DFT results

At the PBEsol+DMFT level, the (10-10) surface of HfZr2Co3 (P-3m1) (3.8 Å film) shows a Sommerfeld coefficient γ of 13.548 mJ/(mol K²). Experimentally, NiSe2 (Pa-3) has a Sommerfeld coefficient of 8.49 mJ/(mol K²) (by heat capacity). According to PBEsol+DMFT, NiSe2 (Pa-3, cubic) has a Sommerfeld coefficient γ of 7.218 mJ/(mol K²). According to PBEsol+DMFT, Ga2CoFeV2Mo2 (P-4m2, tetragonal) has a Sommerfeld coefficient γ of 54.352 mJ/(mol K²). At the PBEsol+DMFT level, Sr2RuPt3Si4 (P-4m2) shows a Sommerfeld coefficient γ of 11.32 mJ/(mol K²). Experimentally, PdTe (P63/mmc) has a Sommerfeld coefficient of 6.3 mJ/(mol K²) (below 10 K, from the heat capacity, on a polycrystal). At the PBEsol+DMFT level, kotulskite (PdTe) (P63/mmc, hexagonal) shows a Sommerfeld coefficient γ of 2.524 mJ/(mol K²). At the PBEsol+DMFT level, InPt6Co (P4/mmm, tetragonal) (remark: not the ground state) shows a Sommerfeld coefficient γ of 56.240 mJ/(mol K²). At the PBEsol+DMFT level, AlNi5Se2 (I4/mmm, tetragonal) (biaxially strained by +1.5% in the (001) plane) shows a Sommerfeld coefficient γ of 14.064 mJ/(mol K²). At the PBEsol+DMFT level, Ni5CuAl4 (P4/mmm) shows a Sommerfeld coefficient γ of 11.21 mJ/(mol K²). At the PBEsol+DMFT level, NbAu2 (P6/mmm) (at 12 GPa) shows a Sommerfeld coefficient γ of 2.256 mJ/(mol K²). According to PBEsol+DMFT, NbW (P4/mmm) has a Sommerfeld coefficient γ of 2.926 mJ/(mol K²). At the PBEsol+DMFT level, Ti3RuPd4 (P4/mmm) shows a Sommerfeld coefficient γ of 11.888 mJ/(mol K²). At the PBEsol+DMFT level, VHfS4 (P2/m, monoclinic) shows a Sommerfeld coefficient γ of 25.332 mJ/(mol K²).